First-principles data

Within DFT (r2SCAN), FrAlO$_{2}$ (francium aluminum oxide) (Fd$\bar{3}$m, no. 227) is found to have an atomic volume of 17.2 Å³/atom.
Within r2SCAN+D3(BJ), Pb1 S1 Se1 (P$\bar{4}$m2, no. 115) (remark: doubtful: it relaxed to a cell whose proportions differ from the given one's by over 8%) is found to have an atomic volume of 28.3 Å³/atom.
NaCuSnS$_{3}$ (sodium copper tin sulfide) (P2$_{1}$/m, no. 11) was studied in DFT (r2SCAN), where its atomic volume equals 21.5 Å³/atom.
Within PET-OMat-S (machine-learned potential), LiTaTe$_{2}$ (lithium tantalum telluride) (P6$_{3}$/mmc, no. 194) is found to have an atomic volume of 22.9 Å³/atom.
Cu1 O2 Se1 Sr2 (P4/mmm, no. 123) was studied in DFT (r2SCAN), where its atomic volume equals 17.7 Å³/atom.
F (Fmmm, no. 69) (under 3 GPa) was studied in HSE06+D3 (remark: doubtful: two programs disagree under rVV10), where its atomic volume equals 12.5 Å³/atom.
Within r2SCAN+U, Mn1 O3 Te1 (Pnma, no. 62) is found to have an atomic volume of 13.1 Å³/atom.
As1 Mo1 P1 Ta1 (Imm2, no. 44) was studied in PET-OMAD-S (machine-learned potential), where its atomic volume equals 15.6 Å³/atom.
GdScO$_{2}$ (gadolinium scandium oxide) (R$\bar{3}$m, no. 166) (under 4 GPa) was studied in optB86b-vdW+U, where its atomic volume equals 16.8 Å³/atom.
PrAuSi (praseodymium gold silicide) (P6$_{3}$mc, no. 186) was studied in optPBE-vdW, where its atomic volume equals 22.7 Å³/atom.
CsCl$_{3}$ (cesium chloride) (R$\bar{3}$m, no. 166) was studied in r2SCAN+rVV10, where its atomic volume equals 30.6 Å³/atom.
intermetallic Sr$_{3}$Au$_{5}$ (Cmcm, no. 63) was studied in DFT (r2SCAN), where its atomic volume equals 26.3 Å³/atom.
As1 Ba1 Ca1 Mg1 Sb1 (Cmc2$_{1}$, no. 36) was studied in r2SCAN+rVV10, where its atomic volume equals 30.5 Å³/atom.
Within SevenNet-l3i5 (machine-learned potential), Fe5Si7 (I4mm) (-3% biaxial strain in the (001) plane) is found to have an atomic volume of 12.4 Å³/atom.
Within rev-vdW-DF2, L12 Ni$_{3}$Sn (Pm$\bar{3}$m, no. 221) is found to have an atomic volume of 12.8 Å³/atom. In the lab, it shows a volume of 13.03 Å³/atom (diffraction).
Within r2SCAN+rVV10, Cs2Ge3Cl8 (C2/m) is found to have an atomic volume of 31.3 Å³/atom.
Within hybrid DFT (HSE06), Cu10SnGe (C2/m) is found to have an atomic volume of 13.0 Å³/atom.
BaSi$_{2}$ (barium silicide) (P6/mmm, no. 191) (-2% (11$\bar{2}$0) biaxial strain) was studied in DFT (r2SCAN), where its atomic volume equals 24.6 Å³/atom. Measurements on unstrained BaSi2 (P6/mmm) find a volume of 26.87 Å³/atom (diffraction).
BaYVO$_{4}$ (barium yttrium vanadium oxide) (Pnma, no. 62) was studied in r2SCAN+U, where its atomic volume equals 13.7 Å³/atom.
Within r2SCAN+rVV10, ordered AgGaTe$_{1.5}$Se$_{0.5}$ (C2, no. 5) is found to have an atomic volume of 28.6 Å³/atom.
Within DFT (r2SCAN), cubic perovskite AgNiF3 (Pm-3m) is found to have an atomic volume of 12.2 Å³/atom.
Within r2SCAN+rVV10, RbNa$_{2}$TlI$_{4}$ (rubidium sodium thallium iodide) (P2/m, no. 10) is found to have an atomic volume of 38.6 Å³/atom.
Within TM, BaAg$_{2}$Te$_{2}$ (barium silver telluride) (I4/mmm, no. 139) is found to have an atomic volume of 28.1 Å³/atom.
Within SG4, As1 In6 P3 Sb2 (P3m1, no. 156) (under uniaxial strain of -0.5% in the [1$\bar{1}$00] direction) is found to have an atomic volume of 28.6 Å³/atom.
Within hybrid DFT (HSE06), Ba2ZnO2Cl2 (C2/m) is found to have an atomic volume of 23.5 Å³/atom.
Within rev-vdW-DF2, Ge2 Sr1 Te3 (P$\bar{3}$m1, no. 164) is found to have an atomic volume of 31.0 Å³/atom.
Within SCAN+rVV10, MgY$_{2}$ScO (magnesium yttrium scandium oxide) (P4/mmm, no. 123) is found to have an atomic volume of 20.8 Å³/atom.
Within DFT (r2SCAN), BaSr2Cu (P4mm) is found to have an atomic volume of 41.9 Å³/atom.
KCu$_{3}$S$_{2}$ (potassium copper sulfide) (C2/m, no. 12) was studied in vdW-DF3-opt2, where its atomic volume equals 17.6 Å³/atom. In the lab, it shows a volume of 18.23 Å³/atom (diffraction).
Mg$_{4}$HfN$_{4}$ (magnesium hafnium nitride) (R$\bar{3}$m, no. 166) was studied in DFT (r2SCAN), where its atomic volume equals 11.3 Å³/atom.
Within r2SCAN+rVV10, Fr$_{2}$LiAmCl$_{6}$ (francium lithium americium chloride) (Fm$\bar{3}$m, no. 225) is found to have an atomic volume of 29.5 Å³/atom.
Cl2 Ge3 H10 N2 O4 (P$\bar{1}$, no. 2) was studied in rVV10, where its atomic volume equals 12.5 Å³/atom.